trigonal Sr₂In₆Pb [P-3m1] by GGA-PBEsol (remark: without LO-TO splitting) -> maximum zone-center phonon frequency (no LO-TO splitting) 144 cm^-1
tetragonal TiHfSb [I4/mmm] by HSE03 (remark: without LO-TO splitting) -> maximum zone-center phonon frequency (no LO-TO splitting) 226 cm^-1
orthorhombic diarsenic pentaselenide [Fdd2] by r²SCAN (remark: without LO-TO splitting) -> maximum zone-center phonon frequency (no LO-TO splitting) 297 cm^-1
tetragonal Cs₂CuAuCl₂Br₄ [I4/mmm] by GGA-PBEsol (remark: without LO-TO splitting) -> maximum zone-center phonon frequency (no LO-TO splitting) 379 cm^-1
Cd3ZnS2Te2 [P3m1], at 6 GPa by HSE (remark: without LO-TO splitting) -> maximum zone-center phonon frequency (no LO-TO splitting) 341 cm^-1
MoO3 [P-1] by r²SCAN (remark: without LO-TO splitting) -> maximum zone-center phonon frequency (no LO-TO splitting) 1028 cm^-1; vs experiment: MoO3 (α, orthorhombic, Pnma): highest zone-centre phonon = 995 cm⁻¹ (powder, Raman-active modes only, Raman scattering)
orthorhombic NbRh₂ [Cmmm] by PET-OMat-S (machine-learned potential) (remark: without LO-TO splitting) -> maximum zone-center phonon frequency (no LO-TO splitting) 231 cm^-1
orthorhombic antimony orthophosphate [Cmcm] by r²SCAN (remark: has imaginary modes; without LO-TO splitting) -> maximum zone-center phonon frequency (no LO-TO splitting) 1061 cm^-1; vs experiment: SbPO4 (monoclinic layered, P21/m): highest zone-centre phonon = 1053 cm⁻¹ (powder, 300 K, Raman scattering)
Sr3FeSbO7 [I4mm] by r2SCAN+U (remark: without LO-TO splitting) -> maximum zone-center phonon frequency (no LO-TO splitting) 743 cm^-1
monoclinic CrMnSe₄ [C2/m] by rVV10 (remark: without LO-TO splitting) -> maximum zone-center phonon frequency (no LO-TO splitting) 255 cm^-1
triclinic NaTbP₂S₆ [P-1] by r²SCAN (remark: without LO-TO splitting) -> maximum zone-center phonon frequency (no LO-TO splitting) 623 cm^-1
CaRh2O4 [Fd-3m] by r²SCAN (remark: without LO-TO splitting) -> maximum zone-center phonon frequency (no LO-TO splitting) 623 cm^-1
rhombohedral Pt₃TeS₈ [R-3m] by r2SCAN+rVV10 (remark: has imaginary modes; without LO-TO splitting) -> maximum zone-center phonon frequency (no LO-TO splitting) 338 cm^-1
orthorhombic ordered InSe₀.₂₅S₀.₇₅ [Pmn2₁] by r2SCAN+rVV10 (remark: has imaginary modes; without LO-TO splitting) -> maximum zone-center phonon frequency (no LO-TO splitting) 337 cm^-1
tetragonal Fe₄Ga [I4/m] by r²SCAN (remark: has imaginary modes; without LO-TO splitting) -> maximum zone-center phonon frequency (no LO-TO splitting) 277 cm^-1
cubic Rb₂TaMnF₆ [Fm-3m] by HSE (remark: without LO-TO splitting) -> maximum zone-center phonon frequency (no LO-TO splitting) 504 cm^-1
InAl2NAs2 [Cm] by HSE (remark: without LO-TO splitting) -> maximum zone-center phonon frequency (no LO-TO splitting) 649 cm^-1
Zn4S2SeTe [P3m1] by MACE-MPA-0 (machine-learned potential) (remark: without LO-TO splitting) -> maximum zone-center phonon frequency (no LO-TO splitting) 293 cm^-1
orthorhombic AgPS [Pnma] by r²SCAN (remark: without LO-TO splitting) -> maximum zone-center phonon frequency (no LO-TO splitting) 520 cm^-1
spinel zinc cobaltite by HSEsol (remark: without LO-TO splitting) -> maximum zone-center phonon frequency (no LO-TO splitting) 767 cm^-1; vs experiment: ZnCo2O4 (spinel, Fd-3m): highest zone-centre phonon = 686.31 cm⁻¹ (A1g, highest Raman mode, cation-disordered electrodeposited film, Raman spectroscopy)
tetragonal NiIn₄Ag [P4/mmm] by MACE-MPA-0 (machine-learned potential) (remark: without LO-TO splitting) -> maximum zone-center phonon frequency (no LO-TO splitting) 130 cm^-1
tetragonal BaSr₂Mg [P4mm] by PET-OMAD-S (machine-learned potential) (remark: without LO-TO splitting) -> maximum zone-center phonon frequency (no LO-TO splitting) 161 cm^-1
orthorhombic CsBi₂F₇ [Cmmm] by HSE (remark: without LO-TO splitting) -> maximum zone-center phonon frequency (no LO-TO splitting) 446 cm^-1
tetragonal cesium metaniobate [P4mm] by SevenNet-l3i5 (machine-learned potential) (remark: without LO-TO splitting) -> maximum zone-center phonon frequency (no LO-TO splitting) 848 cm^-1